Calculated properties

r2SCAN run on cubic perovskite RbHgF3 finished: elastic shear modulus = 16 GPa, elastic modulus = 44 GPa
PBE+D3(BJ) run on Mo1 Re1 S4 [C2/m], free-standing 2D crystal, number of layers: 2 finished: cleavage energy = 0.60 J/m²
PET-OMat-S (machine-learned potential) run on rhombohedral KNbO3 [R3m] finished: mean atomic volume = 13.7 Å^3/atom [measured: KNbO3 (P4mm): volume = 12.98 Å³/atom (diffraction)]
r²SCAN+U run on Cl4 Co1 Sr1 [I41/a] finished: density = 3.13 g/cm³, energy relative to competing phases = 16 meV per atom
G0W0 from r²SCAN (with r²SCAN's spin-orbit coupling added) run on Ge1 Li2 O4 Pb1 [I-42m] finished: smallest direct bandgap in single-shot GW (G₀W₀) with spin–orbit effects = 4.14 eV, calculated direct QP gap minus fundamental QP gap (G_0W_0, SOC included) = 0.10 eV
r2SCAN run on Nd1 P2 Rh2 [P4/nmm] finished: density = 8.30 g/cm³, energy relative to competing phases = 6 meV per atom, DOS at the Fermi level = 0.46 per eV per atom
r²SCAN+U run on Co1 Fe1 Li3 O5 [C2] finished: density = 4.33 g/cm³, energy relative to competing phases = 25 meV per atom
r2SCAN run on Cl2 F1 Pm1 [C2/c] finished: formation energy per atom = -3.26 eV/atom
r2SCAN run on ZnMg2N2 [P-3m1] finished: calculated bandgap = 1.32 eV
PBEsol run on face-centered cubic Ir finished: maximum zone-centre vibrational frequency of the computational cell = 192.5 cm-1, Poisson's ratio (Voigt–Reuss–Hill average) = 0.243, speed of sound (longitudinal, polycrystalline) = 5.618 km s⁻¹, transverse elastic wave velocity in the polycrystal = 3.275 km s⁻¹, Debye temperature from elastic constants = 447.9 K [measured: Poisson's ratio = 0.26 (fcc, 298 K, annealed), longitudinal speed of sound = 5380 m/s, or 5.38 km/s (fcc, 293 K), transverse speed of sound = 3050 m/s (fcc), Debye temperature = 420 K (calorimetric, limit T to 0 K)]
PBEsol run on Pb4TeS3 [Pm-3m] finished: mean atomic volume = 27.7 Å^3/atom
PBEsol run on YCo2Si2 [I4/mmm], compare: elements finished: PBEsol equilibrium volume = 14.21 Å^3/atom, PBEsol formation energy = -0.904 eV/atom
r²SCAN+rVV10 run on matlockite-type CaBrF finished: magnetic moment per atom = 0.00 μB/atom
r2SCAN run on Cl6 Li1 Lu1 Tl2 [Fm-3m] finished: density = 5.07 g/cm³, energy relative to competing phases = 7 meV per atom, crystal binding energy relative to isolated atoms = 3.73 eV/atom [measured: Cl6 Li1 Lu1 Tl2 (phase not stated): density = 5.06 g/cm³ (single crystal, 1% Ce-doped)]
PBEsol run on Cu2 Zn1 Zr1 [Fm-3m] finished: unit cell dimension a = 6.128 Å, density = 8.187 g/cm³, mean nearest-neighbour distance = 2.654 Å [measured: a = 6.18 Å (diffraction)]
PBEsol run on C2 Mo1 Ti1 V1 [R3m] finished: DOS near E_F (about ±0.2 eV) = 0.410 states/eV per atom, Voigt–Reuss–Hill shear modulus = 141.8 GPa, Young's modulus (Voigt–Reuss–Hill average) = 357.1 GPa, elastic stiffness constant C11 = 470.8 GPa, elastic stiffness constant C12 = 104.2 GPa, elastic stiffness constant C13 = 156.2 GPa